compound & space group & theory & remark & result & experiment \\
\hline
LiH & Fm-3m & DFT-PBEsol & without LO-TO splitting & highest zone-center phonon 629 cm⁻¹ & highest zone-centre phonon 592.4 cm⁻¹ \\
K2NiAs2 & Immm & DFT-PBE & - & density 3.46 g/cm³; energy above competing phases 57 meV/atom; cohesive energy 2.86 eV/atom; states at Fermi level 0.535 per eV per atom & - \\
CaAgSb & Pnma & HSE06 with spin-orbit coupling & - & band gap by HSE06 with spin-orbit coupling 0.31 eV; inversion energy by HSE06 (negative if inverted) 0.87 eV; topological band gap by HSE06 0.00 eV & - \\
VWC & Pmn2₁ & PET-OMAD-S (machine-learned potential) & - & lowest optical phonon at the zone centre (negative if imaginary) 122.6 cm⁻¹ & - \\
ZnHfNb₂O₈ & P2 & DFT-r2SCAN & - & computed band gap 3.84 eV & - \\
Sr₃Au₂O₄Cl₂ & I4/mmm & optB86b-vdW & - & magnetic moment 0.00 μB per atom & - \\
InAl₂P₂As & P3m1 & DFT-PBEsol & - & elastic constant C13 41.21 GPa; elastic constant C33 145.1 GPa; elastic constant C44 32.54 GPa; Poisson's ratio (Hill average) 0.283; Vickers hardness (empirical estimate) 5.685 GPa; longitudinal speed of sound in a polycrystal 5.794 km/s & - \\
Cu₂CoO₃ & C2/m & r2SCAN+U & - & volume 9.9 Å³ per atom & Cu2CoO3 (Pmmn): volume 9.98 Å³/atom (diffraction) \\
w-BN & - & r2SCAN+D3(BJ) & - & volume 5.9 Å³ per atom & BN (F-43m): volume 5.91 Å³/atom (diffraction) \\
AcMg2 & P63/mmc & DFT-r2SCAN & - & magnetic moment 0.00 μB per atom & - \\
MnWI5 & C2221 & r2SCAN+U+rVV10 & - & lead of the best altermagnetic order over the best other 0.2 meV per magnetic atom; mean altermagnetic splitting 0.024 eV; largest altermagnetic splitting 0.16 eV & - \\
ZnMnF₄ & I4₁md & r2SCAN+U & - & formation energy -2.77 eV per atom & - \\